Computed values

Within r2SCAN+rVV10, amorphous tantalum aluminum zirconium oxide (Al/(Ta+Al+Zr) = 0.37, Zr/(Ta+Al+Zr) = 0.24) (remark: a learned potential made the glass) is found to have an average Born dynamical charge of aluminum of 3.12 e, an average Born dynamical charge of oxygen of -2.26 e, an average Born dynamical charge of tantalum of 5.61 e and an average Born dynamical charge of zirconium of 4.98 e. Within r2SCAN, M'-LuTaO₄ is found to have a mean atomic volume of 12.0 Å³/atom. In experiments on LuTaO4 (P2/c), the volume is 11.92 Å³/atom (diffraction).